barium yttrium iron oxide (Ba$_3$YFe$_2$O$_9$) in P-3m1; r2SCAN+U; density of states at the Fermi level: 0.16 per eV per atom
molybdenum aluminum gallium antimonide (Mo$_3$Al$_2$GaSb$_3$) in Fmm2; vdW-DF; mean density of states in a window of roughly ±0.4 eV centred on E$_F$: 0.257 states/eV per atom; mixing energy relative to MoAlSb and MoGaSb in the I4mm structure: 2.254 meV atom⁻¹
KCrV2O7 in P2/c, (100) surface, ending in half a plane of K over O, from the bulk band edges; r2SCAN+U; VBM depth below vacuum: 4.42 eV
cubic ZnGa$_2$O$_4$(110) with an orthorhombic LaYO$_3$(100) overlayer; r2SCAN+rVV10 with HSE06 band edges; valence-band offset (film minus the substrate): -0.0534 eV; conduction-band offset (film minus the substrate): 1.88 eV
sodium lithium cobalt fluoride (Na$_4$LiCoF$_8$) in Cmmm; r2SCAN+U; maximum spin moment within an atomic sphere: 3.14 μ_B
Eu2PdH4 in Pnma, 151Eu Mössbauer spectrum; r2SCAN meta-GGA; ⟨δ⟩ relative to EuF$_3$: -10.3 mm/s
Ba$_2$Cu$_2$O$_6$Sb in C2/m; r2SCAN meta-GGA; magnetisation μ$_{0M}$: 0.072 T; DOS spin polarization at E$_F$: -100 %
rubidium lithium aluminum fluoride (Rb$_2$LiAlF$_6$) in P-3m1, -1% biaxial strain in the (11-20) plane; HSE06 hybrid DFT; wavenumber of the lowest-lying optical phonon at the Brillouin zone centre (negative if imaginary): 38.06 cm^-1
La-Pd-Au compound La$_2$Pd$_5$Au$_{12}$ in R-3m; r2SCAN meta-GGA; average interband ε₂ between 800 and 2500 nm: 32
M-fergusonite samarium niobate; r2SCAN+rVV10; bulk modulus B: 149 GPa
Ti4VN5 in C2/m; r2SCAN meta-GGA; main component V$_{zz}$ of the EFG tensor at V: 0.34 ×10²¹ V/m²; (V$_{xx}$ − V$_{yy}$)/V$_{zz}$ at the V site: 0.74; size of the V NMR quadrupolar coupling C$_Q$: 0.423 MHz; highest ν$_{NQR}$(V): 0.085 MHz
ordered Hf$_{0.2}$Zr$_{0.8}$N in R-3m, (01-12) slab; RPBE; RPBE-calculated carbon adsorption energy ΔE_C*: 3.23 eV
a-Si$_{27.3}$Mg$_{4.6}$Al$_{3.5}$O$_{64.5}$; HSE06 hybrid DFT (remark: a learned potential made the glass); calculated gap with tail states: 5.822 eV
C$_3$H$_6$N$_8$ in P-1, -1% biaxial strain in the (001) plane; HSE06+BSE; lowest direct exciton binding energy: 1.085 eV; first bright exciton energy E$_X$: 4.172 eV; 589 nm refractive index with excitonic contributions included: 1.929
Ni3Pd9B2 in P-3m1, double counting: fixed, bands: pbesol, kelvin: 600; PBEsol+DMFT at 600 K with a fixed double counting, paramagnetic; calculated paramagnetic-phase band gap from dynamical mean-field theory: 0.0 eV; largest long-lived local moment of the paramagnet along a single axis from dynamical mean-field theory: 0.80 μ_B; largest DMFT instantaneous on-site magnetic moment (z component): 1.06 μ_B
LaOBr (lanthanum oxybromide) in P4/nmm, at 1.5 GPa; r2SCAN meta-GGA; cell parameter a: 4.142 angstrom; unit-cell parameter c: 7.379 angstrom; volumetric mass density: 6.161 g/cc; nearest-neighbor distance averaged over all atoms: 2.689 angstrom; distance from oxygen to the closest atom in its first coordination shell: 2.391 angstrom; maximum distance from O to its first-shell neighbors: 2.391 angstrom; vs experiment: LaOBr (P4/nmm) at ambient pressure: a = 4.159, c = 7.392 Å; LaOBr (PbFCl type, P4/nmm) at ambient pressure: density = 6.11 g/cm³ (X-ray density from lattice constants, X-ray diffraction)
Pd$_3$P$_2$S$_8$ (palladium thiophosphate) in P-3m1, hole transport; HSE06 + spin-orbit coupling; maximum PF/τ at 300 K with a Seebeck coefficient of at least 100 μV/K in magnitude: 8.2 ×10¹⁰ W/(m K² s)
yttrium gallium nitride (YGa$_3$N$_4$) in Pmm2; BEEF-vdW; wavenumber of the lowest-lying optical phonon at the Brillouin zone centre (negative if imaginary): 112.4 cm^-1
scandium telluride (Sc$_8$Te) in P-62m; r2SCAN meta-GGA; number of 3d electrons per scandium atom in filled states: 1.9; barycentre of the filled part of the Sc 3d band referenced to the Fermi energy: -0.91 eV; number of 5s electrons per tellurium atom in filled states: 1.7; barycentre of the filled part of the Te 5s band referenced to the Fermi energy: -12.71 eV; number of 5p electrons per tellurium atom in filled states: 4.6; barycentre of the filled part of the Te 5p band referenced to the Fermi energy: -4.49 eV
Sr7Hf(BO3)6 in R-3, La on Sr's site, site 3a at 0 0 0; r2SCAN with HSE06 band edges (remark: further charges may be stable); N$_{unpaired}$ (q = +1): 0.00; N$_{unpaired}$ (q = 0): 1
ordered In$_{0.375}$Ga$_{0.625}$P$_{0.25}$As$_{0.75}$ in R3m, at 2 GPa; HSE06 hybrid DFT; calculated minimum direct band gap: 0.805 eV
trigonal tellurium; r2SCAN meta-GGA; cell volume per atom: 36.2 A^3/atom; vs experiment: volume = 33.94 Å³/atom (diffraction)
aluminum titanium oxide (Al$_4$TiO$_8$) in C2/m, $\mathrm{Si_{Al}}$, site 4i at 0.46 0 0.29; r2SCAN with HSE06 band edges (remark: further charges may be stable; Its formation energy is below zero at every Fermi level, so either the crystal takes up this defect in bulk, or a competing phase that would limit it isn't listed); zero-phonon transition energy for hole capture by the q = 0 defect: 3.17 eV; d$_{FC}$ (hole capture, initial charge state 0): 0.81 eV; mean energy of the phonons coupled to hole capture by a centre of charge 0: 90 meV; Huang–Rhys factor S (lower bound, hole capture, q = 0): 9.1; classical activation barrier to radiationless hole capture at a centre of charge 0: 1.70 eV; free-to-bound emission peak (radiative hole capture, initial q = 0): 2.35 eV
Y-Ru-Pt compound Y$_4$RuPt in C2/c; r2SCAN meta-GGA; average interband ε₂ between 800 and 2500 nm: 34